Computed values

| compound | space group | case | measured | theory | volume [Å³/atom] |
|---|---|---|---|---|---|
| CsTiCl3 | Cmcm | - | - | r2SCAN+rVV10 | 27.1 |
| LuZr2B6 | R-3m | - | - | GGA-PBEsol | 10.3 |
| ScSiSe3 | P-31m, no. 162 | - | - | r2SCAN+rVV10 | 24.4 |
| rhombohedral GeTe | - | -0.8% (0001) biaxial strain | unstrained GeTe (Fm-3m): volume = 27.16 Å³/atom (diffraction) | r²SCAN | 27.7 |
| Pt3TlO4 | Fm-3m, no. 225 | - | - | r²SCAN | 14.2 |
| ordered CuIn0.5Al0.5O2 | R-3m, no. 166 | - | - | GGA-PBEsol | 11.8 |
| Fe4Sm3BaO11 | Pm, no. 6 | - | - | HSE06 | 12.4 |
| Zr5Sn3Si | P63/mcm | - | - | r²SCAN | 21.3 |